DFT results

According to PET-OMAD-S (machine-learned potential), galena (PbS) (-2% biaxial strain in the (111) plane) (remark: without LO-TO splitting) has a highest zone-center phonon of 87 cm-1. Experiment gives unstrained PbS (Fm-3m) a highest zone-centre phonon of 65.04 cm⁻¹ (300 K, zone-centre TO phonon).

At the HSE12s level, Mo3Cu (P2/m) (remark: without LO-TO splitting) shows a highest zone-center phonon of 244 cm-1.